Crystal & Space group & Case & Theory & Theoretical band gap [eV] & expt. \\
\hline
InGa$_5$BN$_7$ & R3m & - & GW (G0W0 from HSE06) & 2.0 & - \\
La$_3$IrSn$_3$Ge$_2$ & P$\bar{6}$2m & - & DFT-HSE06 & 0.0 & - \\
MgRh$_2$S$_4$ & Fd$\bar{3}$m & - & DFT-HSE06 & 2.2 & - \\
AgInSeS & I2$_1$2$_1$2$_1$ & - & an optimally tuned hybrid with spin-orbit coupling & 1.6 & - \\
RbAuI$_3$ & C2/m & - & DFT-PBE & 0.8 & band gap = 1.11 eV (distorted double perovskite, monoclinic, powder absorption spectroscopy) \\
Na$_2$TlRhO$_4$ & P2/m & - & DFT-HSE06 & 2.1 & - \\
Sn$_6$STe$_5$ & P$\bar{3}$m1 & - & HISS+SOC & 0.0 & - \\
CaVZnF6 & P312 & on the lattice of SrVZnF6 & DFT-HSE06 & 2.8 & - \\
orthorhombic beryllium silicon nitride & - & - & DFT-r2SCAN & 5.8 & - \\
pyrochlore scandium disilicate & - & - & DD-RSH-CAM & 7.2 & - \\
CuSbS & Pnma & - & DFT-HSE06 & 0.6 & - \\
TiVP & Pnma & - & DFT-r2SCAN & 0.0 & - \\
Ag$_3$InCl$_8$ & C2/m & - & r2SCAN+rVV10 & 0.0 & - \\
zinc diphosphide (ZnP$_2$) & I4$_1$22 & in the CdP$_2$ lattice & GW (G0W0 from PBEsol) & 0.9 & unstrained ZnP2 (P41212): band gap = 2.18 eV (single crystal, 293 K) \\
Sn$_3$BrF$_5$ & P2$_1$/c & - & DFT-r2SCAN & 3.4 & - \\
La5Cu5O13 & P4/m & - & DFT-HSE06 & 0.6 & - \\